| formula | symmetry | case | theory | remark | result | experiment |
|---|---|---|---|---|---|---|
| copper zinc germanide Cu₁₂Zn₃Ge | P4/mmm | - | r2SCAN meta-GGA | - | N(EF) 0.26 per eV per atom | - |
| ordered Zr₀.₇₅Ti₀.₂₅As | Pm3̄m | - | r2SCAN meta-GGA | - | bulk elastic modulus 119 GPa | - |
| potassium lanthanum iodide KLaI₄ | P4/mmm | - | r2SCAN meta-GGA | - | harmonic mean of the directional hole effective masses 0.699 m0; GH 8.07 GPa; Hill-averaged Young's modulus 21.32 GPa; elastic stiffness coefficient c11 38.08 GPa; elastic stiffness coefficient c12 26.67 GPa; elastic stiffness coefficient c13 7.46 GPa | - |
| Ga4BP5 | R3m | neutral P vacancy (site 1 of 5), 40-atom cell | TM | - | calculated energy gap between occupied and unoccupied states 0.000 eV | - |
| indium tin telluride In₂SnTe₄ | I4̄ | electrons | r2SCAN + SOC | The undoped crystal's own electrons and holes change the coefficient by 10 μV/K or more up to 10¹⁸ per cm³ at 600 K and up to 10¹⁹ at 900 K, and the second set's often at heavier doping and lower temperature too. Those values hang on the gap, and on giving electrons and holes the same relaxation time. r2SCAN usually makes a gap too narrow. HSE06 gives these bands a gap of 0.66 eV | (PF/τ)_max (300 K) 15 ×10¹⁰ W/(m K² s); (PF/τ)_max (600 K) 32 ×10¹⁰ W/(m K² s); (PF/τ)_max (900 K) 45 ×10¹⁰ W/(m K² s) | - |
| Ca₃Fe₃SbSi₂O₁₄ | P321 | - | r2SCAN+U | - | nearest-neighbour bond length d(Si–O) 1.60 Å; nearest-neighbour bond length d(Fe–O) 1.88 Å; nearest-neighbour bond length d(Sb–O) 1.98 Å; nearest-neighbour bond length d(Ca–O) 2.37 Å | - |
| ordered Ba₀.₁₈₇₅Ca₀.₈₁₂₅ | P6̄m2 | - | r2SCAN meta-GGA | - | volumetric mass density 2.04 g/cc | - |
| As₈Te₉ | R3̄m | electrons | r2SCAN + SOC | The undoped crystal's own electrons and holes change the coefficient by 10 μV/K or more up to 10¹⁹ per cm³ at 300 K, up to 10²⁰ at 600 K and up to 10²⁰ at 900 K, and the second set's often at heavier doping and lower temperature too. Those values hang on the overlap, and on giving electrons and holes the same relaxation time. r2SCAN can close a real gap. HSE06 gives these bands no gap | Seebeck coefficient (1e+18 cm⁻³ doping, 300 K) -27 uV/K; Seebeck coefficient (1e+19 cm⁻³ doping, 300 K) -60 uV/K; Seebeck coefficient (1e+20 cm⁻³ doping, 300 K) -96 uV/K | - |
| FeHP2O7 | P21/c | (001) surface, ending in H over Fe, from the bulk band edges | r2SCAN+U | - | valence band maximum below the vacuum level 9.77 eV | - |
| cesium thulium telluride CsTm₅Te₈ | C2/m | - | r2SCAN+rVV10 | - | nearest-neighbour bond length d(Tm–Te) 2.95 Å; nearest-neighbour bond length d(Cs–Te) 4.02 Å | - |
| C₁₀H₁₈FNO₃ | P2₁ | - | r2SCAN+rVV10 | - | E_above_hull 154 meV/atom; cohesive energy 4.43 eV per atom; volumetric mass density 1.35 g/cc | - |
| Na2InAcI6 | R3 | - | r2SCAN+rVV10 | - | nearest-neighbour bond length d(Na–I) 3.15 Å; nearest-neighbour bond length d(Ac–I) 3.27 Å; nearest-neighbour bond length d(In–I) 3.39 Å | - |
| K₇O₂Cl₃ | I4/mmm | - | HSE06 hybrid DFT | - | calculated min. direct gap 2.22 eV; calculated E_gap with SO coupling 2.22 eV | - |
| Rb4Sc3UTe8 | R-3m | - | r2SCAN+rVV10 | - | electron effective mass mn* (density of states) 0.90 m0; conduction-band effective DOS at 300 K 2.2e+19 cm⁻³; energy of the next same-spin conduction band above the lowest conduction band 0.00 eV; energy separation to the opposite-spin conduction band minimum 0.08 eV; hole effective mass 2.8 m0; valence-band density-of-states effective mass 1.9 m0 | - |
| plattnerite (PbO₂) | - | - | HSE06 hybrid DFT | - | formation energy -0.75 eV per atom | formation enthalpy -274 kJ/mol, or -0.948 eV/atom (298 K, Kubaschewski thermochemical tables) |
| NdTeCl | P4/nmm | temperature: 300 K | r2SCAN+rVV10 | - | phonon frequency below which 50% of the heat is carried for a grain size of 100 nm 80 1/cm; phonon frequency below which 90% of the heat is carried for a grain size of 100 nm 198 1/cm | - |